Computed values

In the lab, Mo3Ga (Pm-3n) shows a formation enthalpy of -66.4 kJ/mol (powder, high-temperature direct synthesis calorimetry).
Q: What does revPBE+D3 give for A15 Mo3Ga (Pm-3n)?
A: The formation energy is -0.21 eV per atom.

Task: estimate the DFT (r2SCAN) result for V2MoAu (P4/mmm).
Answer: formation energy -0.07 eV per atom

Task: estimate the DFT (r2SCAN) result for VCo2Ni5 (Fmm2).
Answer: formation energy -0.03 eV per atom

Task: estimate the DFT (PBEsol) result for Nb6C3N2 (C2/m).
Answer: formation energy -0.89 eV per atom

Task: estimate the DFT (r2SCAN) result for Y2In3 (Fdd2).
Answer: formation energy -0.60 eV per atom

Task: estimate the rVV10 result for CGe12Si3 (P3m1) (remark: doubtful: it includes the strain energy of another functional's geometry).
Answer: formation energy 0.20 eV per atom

Task: estimate the DFT (r2SCAN) result for Li2DyZrF8 (I-4).
Answer: formation energy -3.81 eV per atom

Task: estimate the DFT (r2SCAN) result for RaAl(BO3)F2 (P63/m).
Answer: formation energy -3.42 eV per atom

Task: estimate the AM05 result for Pb2CdSTe2 (I4/mmm) (remark: doubtful: it includes the strain energy of another functional's geometry).
Answer: formation energy -0.33 eV per atom

Task: estimate the DFT (r2SCAN) result for Sn3GeO5 (P21).
Answer: formation energy -1.47 eV per atom

Q: What does PBEsol+D3(BJ) give for Ba3SnO (Imma) (remark: doubtful: it includes the strain energy of another functional's geometry)?
A: The formation energy is -1.53 eV per atom.

Q: What does hybrid DFT (HSE06) give for Li2CaAg2Sb2 (R-3m) (remark: doubtful: it includes the strain energy of another functional's geometry)?
A: The formation energy is -0.64 eV per atom.

Task: estimate the PET-OMat-S (machine-learned potential) result for Zn3TeS2 (I212121).
Answer: formation energy -0.48 eV per atom

Q: What does r2SCAN+rVV10 give for LiTl2CuSe2 (Ibam)?
A: The formation energy is -0.59 eV per atom.

Task: estimate the DFT (r2SCAN) result for ordered TiSb0.5P0.5 (P63/mmc).
Answer: formation energy -1.01 eV per atom

Task: estimate the DFT (r2SCAN) result for K2LaBiSe4 (P2/m).
Answer: formation energy -1.51 eV per atom

Q: What does r2SCAN+rVV10 give for LiSn3Cl7 (C2221)?
A: The formation energy is -1.32 eV per atom.

Q: What does SCAN+rVV10 give for Mg2Bi3As (C2)?
A: The formation energy is -0.13 eV per atom.

Q: What does revPBE give for zinc-blende CuF?
A: The formation energy is -0.72 eV per atom.

Task: estimate the rev-vdW-DF2 result for Ag2NaInBr4 (P2/m) (remark: doubtful: it includes the strain energy of another functional's geometry).
Answer: formation energy -0.95 eV per atom

Task: estimate the r2SCAN+rVV10 result for FeH3C4PO4 (Cc).
Answer: formation energy -0.53 eV per atom

Q: What does r2SCAN+rVV10 give for SnTaNbO6 (Cm)?
A: The formation energy is -2.61 eV per atom.

When CuGaTe2 (I-42d) is measured, the formation enthalpy is -168.2 kJ/mol.
Task: estimate the MS0 result for chalcopyrite CuGaTe2.
Answer: formation energy -0.28 eV per atom

Q: What does DFT (r2SCAN) give for Pb3WO6 (Fm-3m)?
A: The formation energy is -1.52 eV per atom.